{"compound": "tetragonal Zn₂STe", "space_group": "P4̄m2, tetragonal", "system": "+3.6% biaxial strain in the (001) plane, other dimensions held", "method": "optB86b-vdW", "CBM effective mass [m_e]": 0.10}
{"compound": "cubic Ge₃P₄", "space_group": "I4̄3d, cubic", "method": "mBJ", "remark": "doubtful: the gap is so narrow that the bands may be crossed or inverted", "calculated Eg (direct) [eV]": 0.049}
{"compound": "tetragonal Re₈RuAl₂Si₃", "space_group": "P4mm, tetragonal", "method": "r²SCAN", "energy above the lowest-energy combination of other phases [meV per atom]": 8, "density of states at the Fermi energy [per eV per atom]": 0.29}
{"compound": "Cs2CaPdCl6", "space_group": "I4/mmm", "method": "GGA-PBE", "D_calc [g/cm^3]": 3.21, "energy above the lowest-energy combination of other phases [meV per atom]": 69, "cohesive energy (E_coh) [eV per atom]": 3.25}
{"compound": "C49 TiSi₂", "space_group": "Cmcm, orthorhombic", "method": "GGA-PBEsol", "D_calc [g/cm^3]": 4.139, "average nearest-neighbor distance ⟨dNN⟩ [angstrom]": 2.486, "lattice parameter a [angstrom]": 3.518, "lattice parameter b [angstrom]": 13.35, "lattice parameter c [angstrom]": 3.556, "d_min(Ti–any atom) [angstrom]": 2.564, "measured": "density = 3.9 g/cm³ (C49); TiSi2 (Cmcm): a = 3.55, b = 13.49, c = 3.55 Å (film, X-ray diffraction, on the paper's own axes)"}
{"compound": "tetragonal Ni₄Sb", "space_group": "I4/m, tetragonal", "method": "r²SCAN", "D_calc [g/cm^3]": 9.78, "energy above the lowest-energy combination of other phases [meV per atom]": 52, "cohesive energy (E_coh) [eV per atom]": 4.28, "density of states at the Fermi energy [per eV per atom]": 0.79}
{"compound": "InAlO3", "space_group": "R-3", "method": "r²SCAN", "D_calc [g/cm^3]": 6.00, "energy above the lowest-energy combination of other phases [meV per atom]": 60, "cohesive energy (E_coh) [eV per atom]": 5.42}
{"compound": "rock-salt PbSe", "space_group": "Fm-3m", "system": "+3.6% uniaxial strain along [001], other dimensions held", "method": "PET-OMat-S (machine-learned potential)", "E(ε) − E(0) [meV per atom]": 11.16, "uniaxial normal stress (compression negative) [GPa]": 3.110}